Tellurium
Electron affinity: 1.97 eV

Iodine
Electron affinity: 3.06 eV

Xenon
Electron affinity: no stable anion

Cesium
Electron affinity: 0.47 eV